DFT results

formula	symmetry	case	theory	remark	ω_max(Γ) [cm-1]	experiment
cobalt monoboride (CoB)	Pnma	+1.5% shear deformation between [001] and [010]	MACE-MPA-0 (machine-learned potential)	without LO-TO splitting	662	-
marcasite iron(II) disulfide	Pnnm	-	DFT (r2SCAN)	without LO-TO splitting	458	highest zone-centre phonon 455 cm⁻¹ (Raman scattering)
Ti3FeAl4	P4/mmm	keeping the Mn3FeAl4 lattice	DFT (PBEsol)	without LO-TO splitting	511	-
ordered BeHg0.5Zn0.5S2	R3m	-	DFT (PBEsol)	without LO-TO splitting	623	-
Mg3Al2Si3O12	Ia-3d	-	PET-OMat, harmonic, on a structure that the potential relaxed and DFT didn't	without LO-TO splitting	1024	-
spinel LiTi2O4	Fd-3m	-	PBEsol, harmonic, on the crystal relaxed again in that	without LO-TO splitting	627	LiTi2O4 (Fd-3m): highest zone-centre phonon 625.4 cm⁻¹ (film, 294 K, polarised Raman scattering)
Ag2HgGeTe2S2	C2	-	r²SCAN+rVV10	without LO-TO splitting	366	-
wurtzite CdS	P63mc	-	PET-MAD-S 1.6 (machine-learned potential)	without LO-TO splitting	301	CdS (F-43m): highest zone-centre phonon 246 cm⁻¹ (film, 4.1 nm, 100 K, in situ resonant Raman)
tetradymite-type Sb2SeTe2	R-3m	-	rVV10	without LO-TO splitting	168	highest zone-centre phonon 168 cm⁻¹ (rhombohedral tetradymite-type, 300 K, polarised micro-Raman)
Mn2FeRu	Pmm2	under 4 GPa pressure	DFT (r2SCAN)	without LO-TO splitting	286	-
L12 Fe3Pt	-	-	MACE-MPA-0 (machine-learned potential)	without LO-TO splitting	211	-
Co3Ni2Si5	C2/m	-	MACE-MPA-0 (machine-learned potential)	without LO-TO splitting	348	-